First-principles data

Cs3U2O6(PO4) (space group C2/c) by r²SCAN → electrons per atom (filled shells, P 3p) 1.0, band centre from the valence band top (filled shells, P 3p) -5.03 eV, electrons per atom (filled shells, O 2p) 4.7, band centre from the valence band top (filled shells, O 2p) -2.22 eV
K2HgSnS4 (space group No. 5) by MACE-MPA-0 (machine-learned potential) → volume 29.2 Å³ per atom
ZnNiF4 (space group No. 2), at 300 kelvin by r2SCAN+U → cubic forces at classical thermal displacements percent of harmonic 20, four phonon percent of heat carrying phonons scattering 12, tunnelling percent of conductivity 28
NbIr (space group No. 10) by r²SCAN → formation energy -0.56 eV per atom
CaPdTe (space group No. 216) by PET-OMat-S (machine-learned potential) → lowest optical phonon at the zone centre (negative if imaginary) 84.62 cm⁻¹
CaRhAl4Si2 (space group No. 123) by r²SCAN → states at the Fermi level 0.16 per eV per atom
hexagonal lanthanum oxide (space group No. 164), Si replacing La adjacent to Hf replacing La by HSE06 (remark: the host may rearrange around Hf_La–Si_La(+5); another spin is within 0.1 eV) → net spin moment (charge +5) 3 μB
Cu2ZnSiS4 (space group Pc), electrons by HSE06 + SOC → Seebeck coefficient at 600 K (doping 1e+18 per cm³) -467 μV/K, Seebeck coefficient at 600 K (doping 1e+19 per cm³) -285 μV/K, Seebeck coefficient at 600 K (doping 1e+20 per cm³) -175 μV/K, Seebeck coefficient at 600 K (doping 1e+21 per cm³) -83 μV/K
ordered Ga0.25Al0.75Sb (space group No. 115) by SCAN → hole mass (harmonic mean over directions) 0.149 m_e
Y2CoNi3Ge4 (space group No. 115) by r²SCAN → bulk modulus 131 GPa
CoGaV3Se8 (space group R3m), at 600 K by r²SCAN → cubic forces at classical thermal displacements percent of harmonic 23, four phonon percent of heat carrying phonons scattering 6, tunnelling percent of conductivity 5
Au7Cu (space group I4/mmm) by EAM (force field) → elastic constant C44 48.59 GPa, Poisson's ratio (Hill average) 0.408, longitudinal speed of sound in a polycrystal 3.361 km/s, transverse speed of sound in a polycrystal 1.326 km/s, elastic Debye temperature 176.3 K
MoNi8 (space group No. 139) by r²SCAN → magnetic moment 0.19 μB per atom
KSbTe2 (space group No. 166) by M06-SX → calculated smallest direct gap 1.851 eV
NaYTiNbO6 (space group P21) by r2SCAN+rVV10 → shear modulus 84 GPa, Young's modulus 217 GPa
Hf10FeSnSb4 (space group I422) by r²SCAN → calculated band gap 0.00 eV
Cs3ReO5 (space group No. 63) by r²SCAN → strongest infrared line 642 cm-1, strongest infrared line's intensity 1550 km/mol, total infrared intensity 4737 km/mol, highest polar longitudinal frequency 877 cm-1
BeGeAs2 (space group No. 122) by derived from AMSET without the carriers' screening of phonons (r2SCAN's bands fitted to HSE06's, with spin-orbit coupling), and from the phonons' Boltzmann equation (r2SCAN) → peak figure of merit with holes at 600 K for the lattice scaled from 300 K 0.114
In4Se3 (tetraindium triselenide) (space group No. 58), holes in the valence band by r2SCAN + SOC (remark: The undoped crystal's own electrons and holes change the coefficient by 10 μV/K or more up to 10¹⁸ per cm³ at 600 K and up to 10¹⁹ at 900 K, and the second set's often at heavier doping and lower temperature too. Those values, of which some even have their sign reversed, hang on the gap, and on giving electrons and holes the same relaxation time. r2SCAN usually makes a gap too narrow. HSE06 gives these bands a gap of 0.59 eV) → Seebeck coefficient at 300 K (doping 1e+18 per cm³) 374 μV/K, Seebeck coefficient at 300 K (doping 1e+19 per cm³) 179 μV/K, Seebeck coefficient at 300 K (doping 1e+20 per cm³) 44 μV/K
Ti4AuZn (space group No. 123), W replacing Ti (next to 8 Ti and 4 Zn), 1 in every 16 substituted by PBEsol → density of states within about 0.4 eV of the Fermi level 0.844 states/eV per atom
YSbS3 (space group No. 11), Pm replacing Y, at the allowed chemical potentials that minimize its formation energy by r2SCAN+rVV10 with HSE06 band edges → formation energy with Fermi level in mid gap 0.13 eV
NaCu2NbS4 (space group No. 40) by r²SCAN → volume 23.9 Å³ per atom; vs observed: volume = 23.76 Å³/atom (293 K, diffraction)
NbSe2Cl2 (space group No. 2), H interstitial defect by DD-RSH-CAM → transition level above valence band (+1/0) 0.83 eV, transition level below conduction band (+1/0) 1.56 eV, transition level above valence band (0/-1) 1.11 eV, transition level below conduction band (0/-1) 1.28 eV
CuCoF8 (space group No. 15) by r²SCAN → energy above competing phases 90 meV/atom
CdZnSeS (space group No. 160) by HSE06 + SOC → undoped Seebeck coefficient (a, 900 K) -447 μV/K, undoped Seebeck coefficient (c, 900 K) -870 μV/K
Ti3PdN (space group No. 74) by r²SCAN → states at the Fermi level 0.58 per eV per atom
ScSn3C3N (space group No. 6) by SevenNet-0 (machine-learned potential) → bulk modulus 141 GPa
Sr2CaGa2Ge2 (space group Immm) by PET-OMat-S (machine-learned potential) → shear modulus (Hill average) 25.32 GPa, Young's modulus (Hill average) 62.47 GPa, Poisson's ratio (Hill average) 0.234, longitudinal speed of sound in a polycrystal 4.083 km/s, transverse speed of sound in a polycrystal 2.407 km/s, elastic Debye temperature 264.2 K
Mg2Al7 (space group No. 162) by r²SCAN → volume 17.3 Å³ per atom
Y4GaPTe2 (space group No. 10) by r2SCAN+rVV10 → electrons per atom (filled shells, Y 4d) 2.0, electrons per atom (filled shells, Ga 4s) 1.2, band centre from the Fermi level (filled shells, Ga 4s) -5.91 eV, electrons per atom (filled shells, Ga 4p) 2.5, band centre from the Fermi level (filled shells, Ga 4p) -1.00 eV, electrons per atom (filled shells, P 3p) 4.0
Co3Ni3Cu10 (space group No. 65) by r²SCAN → formation energy 0.11 eV per atom
Sn2SbSe6 (space group No. 12) by r2SCAN+rVV10 → unscreened plasma energy of free electrons 2.09 eV, least unscreened plasma energy over polarisations 1.06 eV, lowest plasmon 0.76 eV, interband onset 0.92 eV, width of clear window above plasmon 0.16 eV, sunlight absorbed by an opaque piece 69 %